r2SCAN+rVV10 run on CaCuScTe3 [Pnma] finished: calculated E_g^dir = 0.50 eV, calculated E_gap with SO coupling = 0.38 eV
DFT-r2SCAN run on RbPO3 [P21/c] finished: calculated E_g^dir = 6.06 eV
DFT-HSE06 run on Na2ZnSn4Ge [I-42d] finished: calculated E_g^dir = 0.96 eV
DFT-HSE06 run on K3NaS2 [Ibam] finished: calculated E_g^dir = 3.37 eV, calculated E_gap with SO coupling = 3.36 eV
DFT-HSE06 run on CsYCoBr6 [C2] finished: calculated E_g^dir = 4.13 eV
DFT-HSE06 run on CsLaMgBr6 [P-31c] finished: calculated E_g^dir = 5.54 eV, calculated E_gap with SO coupling = 5.38 eV, calculated smallest same-k valence-to-conduction gap with SOC = 5.38 eV
DFT-HSE06 run on C12H8Br2N2O2Os [Pc] finished: calculated E_g^dir = 2.94 eV, calculated E_gap with SO coupling = 2.74 eV, calculated smallest same-k valence-to-conduction gap with SOC = 2.81 eV
DFT-HSE06 run on Li4CoHfO6 [C2] finished: calculated E_g^dir = 3.19 eV, calculated E_gap with SO coupling = 3.11 eV
DFT-HSE06 run on Cs2BaNpO5 [Immm] finished: calculated E_g^dir = 3.95 eV
r2SCAN+rVV10 run on Sn2SiS4 [Cm] finished: calculated E_g^dir = 1.77 eV, calculated E_gap with SO coupling = 1.01 eV [measured: Sn2SiS4 (monoclinic, P21/c): band gap = 2.0 eV]
DFT-HSE06 run on Mg5SeS4 [I4/mmm] finished: calculated E_g^dir = 3.66 eV, calculated E_gap with SO coupling = 3.44 eV
DFT-HSE06 run on Cs2SrV3F12 [C2/m] finished: calculated E_g^dir = 1.03 eV
G0W0 from r2SCAN run on Ba5In4Te4S7 [Imm2], at the r2SCAN+rVV10 geometry finished: calculated E_g^dir = 2.60 eV [measured: band gap = 2.13 eV (optical absorption edge)]
r2SCAN+rVV10 run on C10H8F5O4Re [P-1] finished: calculated E_g^dir = 2.42 eV, calculated E_gap with SO coupling = 2.35 eV
DFT-HSE06 run on HgAu2O(CO3) [P1] finished: calculated E_g^dir = 2.54 eV
DFT-HSE06 run on C14H14Cl2FeN3O3 [P-1] finished: calculated E_g^dir = 3.37 eV
DFT-HSE06 run on Na3LiMn2O6 [C2/m] finished: calculated E_g^dir = 3.87 eV
r2SCAN+rVV10 run on In4As2Se3 [P1] finished: calculated E_g^dir = 0.79 eV
DFT-HSE06 run on C5H12O4 [I-4] finished: calculated E_g^dir = 7.00 eV, calculated E_gap with SO coupling = 6.93 eV
DFT-HSE06 run on TlPbZrTaO6 [Pmn21] finished: calculated E_g^dir = 3.55 eV, calculated density = 9.34 g/cm³
DFT-HSE06 run on BiAlSCl4 [I-4] finished: calculated E_g^dir = 3.78 eV, calculated E_gap with SO coupling = 2.62 eV, calculated smallest same-k valence-to-conduction gap with SOC = 2.66 eV
DFT-HSE06 run on NaOsTeO6 [P312] finished: calculated E_g^dir = 2.25 eV
DFT-HSE06 run on Bi3AlSb2O11 [Pc] finished: calculated E_g^dir = 4.36 eV
DFT-HSE06 run on Rb3DyHo2S6 [C2/m] (remark: 4f levels left out) finished: calculated E_g^dir = 3.63 eV
DFT-HSE06 run on NpTa3O10 [Fddd] finished: calculated E_g^dir = 4.05 eV
DFT-HSE06 run on C19H13ClO [Pc] finished: calculated E_g^dir = 2.87 eV, calculated E_gap with SO coupling = 2.84 eV
DFT-HSE06 run on La3B2N5 [P21/c] finished: calculated E_g^dir = 2.09 eV, calculated E_gap with SO coupling = 2.01 eV
DFT-HSE06 run on InBr2Cl [C2] finished: calculated E_g^dir = 4.04 eV, calculated E_gap with SO coupling = 3.82 eV
DFT-HSE06 run on Cd4BeTe5 [I-4] finished: calculated E_g^dir = 1.91 eV
r2SCAN+rVV10 run on C16H14Cl2O2 [P-1] finished: calculated E_g^dir = 4.20 eV
DFT-HSE06 run on C18H48Ge5 [R3] finished: calculated E_g^dir = 5.72 eV, calculated E_gap with SO coupling = 5.58 eV
DFT-r2SCAN run on BeAlH5 [C2/c] finished: calculated E_g^dir = 4.71 eV